Simulation summary

Crystal	Space group	Case	lab value	Theory	Remark	Result
FrMoBr6	C2/c	-	-	r²SCAN+U+rVV10	-	average Bader volume per Fr atom 39.8 Å³; average Bader volume per Mo atom 13.0 Å³; average Bader volume per Br atom 34.4 Å³
rhombohedral PdCoO2(01-12) on a tetragonal AgAlS2(101) substrate	-	-	-	r²SCAN+rVV10 with HSE06 band edges	this method failed a lab check: a barrier's change between two metals on one substrate	electron injection barrier 1.74 eV; hole injection barrier 1.45 eV
Fe2Pt9In	P4/mmm	-	-	DFT-r2SCAN	-	atomic volume 15 Å³/atom
Sc6Se2S3	C2/m	-	-	DFT (LDA)	-	DOS within ~0.4 eV of E_F 0.551 states/eV per atom
Ba2SrPd	Immm	(001) surface plane	-	DFT-r2SCAN	-	surface energy σ 0.2 J m-2
petedunnite (CaZnSi2O6)	-	Zn vacancy defect (VZn)	-	r²SCAN with HSE06 band edges	further charges may be stable	0–0 transition energy for electron capture starting from charge state -1 4.33 eV; E_rel (e⁻ capture at q = -1) 1.46 eV; avg. phonon energy (e⁻ capture at q = -1) 69 meV; lower bound on the Huang–Rhys factor S for electron capture in charge state -1 21.2; configuration-coordinate crossing-point barrier for electron capture by the -1 charge state 1.41 eV; emission maximum assuming radiative electron capture by a center of charge -1 2.87 eV
CuInSiS4	I-4	In on the Si site (InSi)	-	r²SCAN with HSE06 band edges	further charges may be stable	emission FWHM at room temperature for electron capture in charge state 0 0.28 eV
Ag3AsO4	R3c	conduction electrons	-	HSE06 + spin-orbit coupling	-	S (900 K, doping 1e+18 cm⁻³) -507 μV K⁻¹; S (900 K, doping 1e+19 cm⁻³) -311 μV K⁻¹; S (900 K, doping 1e+20 cm⁻³) -135 μV K⁻¹
Sr3Cu4Si2	C2/m	-	-	DFT-r2SCAN	-	bulk modulus 55 GPa
TlBiCl6	P312	-	-	SevenNet-0+D3(BJ) (machine-learned potential)	-	VRH shear modulus G 4.94 GPa; Young's modulus E in the Hill approximation 13.00 GPa; elastic stiffness coefficient c11 24.99 GPa; elastic stiffness coefficient c12 12.41 GPa; elastic stiffness coefficient c13 4.04 GPa; elastic stiffness coefficient c33 18.66 GPa
BaPdScS3	Cmcm	-	-	DFT-r2SCAN	metallic, and in good metals electrons carry most of the heat	longitudinal elastic wave velocity (v_l) 4.48 km s⁻¹; speed of sound (transverse waves) 2.29 km s⁻¹; average sound velocity 2.56 km s⁻¹; Debye temperature θ_D 272 K; minimum lattice thermal conductivity 0.64 W/mK
CoF3	C2/c	-	CoF3 (R-3c): volume 12.09 Å³/atom (diffraction)	r²SCAN+U	-	atomic volume 12 Å³/atom
infinite-layer CaCuO2	-	P-on-O substitution (PO), site fraction 1/16	-	PBEsol+U	-	DOS within ~0.4 eV of E_F 0.270 states/eV per atom
WSeS	P-3m1	temp. 600 K	-	r²SCAN+rVV10	-	median mean free path of heat-carrying phonons 130 nm; κ-weighted median phonon speed 2.7 km s⁻¹; median relaxation time τ of the heat carriers 33 ps
Sr3Be2O5	P2_1/c	hole-type charge carriers	-	r²SCAN + spin-orbit coupling	-	S (900 K, doping 1e+18 cm⁻³) 838 μV K⁻¹; S (900 K, doping 1e+19 cm⁻³) 639 μV K⁻¹; S (900 K, doping 1e+20 cm⁻³) 441 μV K⁻¹; S (900 K, doping 1e+21 cm⁻³) 246 μV K⁻¹
BaSrZrNbO6	R-3	-	-	DFT-HSE06	-	calculated minimum direct band gap 2.32 eV
ThMgGe2	I4/mmm	-	-	DFT-r2SCAN	-	imaginary part of the dielectric constant due to interband transitions at 0.5 eV 79; imaginary part of the dielectric constant due to interband transitions at 0.75 eV 26; imaginary part of the dielectric constant due to interband transitions at 1 eV 28; imaginary part of the dielectric constant due to interband transitions at 1.25 eV 19; imaginary part of the dielectric constant due to interband transitions at 1.5 eV 22; imaginary part of the dielectric constant due to interband transitions at 2 eV 22
LiGaBr3	P2_1/m	-	-	r²SCAN+rVV10	-	rms displacement of Br along the a axis at 298 K 0.145 Å; rms displacement u_rms of Br along [010] at T = 298 K 0.150 Å; root-mean-square displacement of bromine along the c axis at 298 K 0.161 Å
Na4SnO4	P-1	(2-21) surface plane, terminated by NaO (out of Na4SnO4) over Na3SnO3 (out of Na4SnO4) and Na4SnO4, from the bulk band edges	-	DFT-HSE06	-	E_vac − E_CBM 2.0 eV
YMg2ZrAu4	P4/mmm	-	-	DFT-r2SCAN	-	imaginary part of the dielectric constant due to interband transitions at 0.5 eV 73; imaginary part of the dielectric constant due to interband transitions at 0.75 eV 34; imaginary part of the dielectric constant due to interband transitions at 1 eV 22; imaginary part of the dielectric constant due to interband transitions at 1.25 eV 16; imaginary part of the dielectric constant due to interband transitions at 1.5 eV 12; imaginary part of the dielectric constant due to interband transitions at 2 eV 8.8
tetragonal ZnGeP2(110)/orthorhombic GeF2(100) heterojunction	-	-	-	r²SCAN+rVV10 with HSE06 band edges	-	VBM of ZnGeP2 relative to GeF2 1.72 eV; CBM of ZnGeP2 relative to GeF2 -1.55 eV
2H-WSe2	P6_3/mmc	Ru interstitial defect (Ru_{i})	-	DFT-HSE06	-	(+2/+1) thermodynamic transition level above the valence band edge 0.30 eV; (+2/+1) thermodynamic transition level below the conduction band edge 1.22 eV; (+1/0) thermodynamic transition level above the valence band edge 0.67 eV; (+1/0) thermodynamic transition level below the conduction band edge 0.85 eV; (0/−1) thermodynamic transition level above the valence band edge 1.14 eV; (0/−1) thermodynamic transition level below the conduction band edge 0.38 eV
a-SnSiWOx (Sn:Si:W = 80:12:8)	-	-	-	r²SCAN+rVV10	a learned potential made the glass; this method failed its lab check; its conductivities tend to be low	κ_AF at room temperature 0.722 W/mK; coefficient of thermal diffusivity at room temperature 0.305 mm²/s
CuInVO5	P2_1/c	-	-	r²SCAN+U	-	bulk modulus 100 GPa
Sc4Zr	I4/m	-	-	DFT-r2SCAN	-	PDOS(E_F) of scandium 3d orbitals per eV per atom of Sc 0.93; PDOS(E_F) of zirconium 4d orbitals per eV per atom of Zr 1.12
TiNbAu	P4/nmm	+2.4% uniaxial strain parallel to [100]	-	MACE-MPA-0 (machine-learned potential)	-	lowest optical-branch frequency at the BZ center (negative for an imaginary mode) 75.38 cm-1
KCa2PuO6	R3	-	-	DFT-r2SCAN	-	net magnetic moment μ 0.1 μB per atom
P6/mmm Li3N(10-10) on P42/nmc ZrO2(100)	-	-	-	r²SCAN+rVV10 with HSE06 band edges	-	VBM of Li3N relative to ZrO2 2.19 eV; CBM of Li3N relative to ZrO2 -1.50 eV
Sc4PSe3	Cmmm	-	-	DFT-r2SCAN	-	PDOS(E_F) of scandium 3d orbitals per eV per atom of Sc 0.84; PDOS(E_F) of phosphorus 3p orbitals per eV per atom of P 0.038; PDOS(E_F) of selenium 4p orbitals per eV per atom of Se 0.060
CeYC2Br2	Cm	-	-	r²SCAN+rVV10	-	net magnetic moment μ 0.2 μB per atom
Zn2AlNO2	Cmc21	-	-	SevenNet-0+D3(BJ) (machine-learned potential)	without LO-TO splitting	highest optical phonon frequency at Γ 759 cm-1
P-4m2 CdZnTe2(112) [zincblende (110)] on P-4m2 InGaSb2(100) [zincblende (110)], fit 4	-	-	-	r²SCAN+rVV10	not checked against measurements	VBM of CdZnTe2 relative to InGaSb2 -0.65 eV; CBM of CdZnTe2 relative to InGaSb2 0.61 eV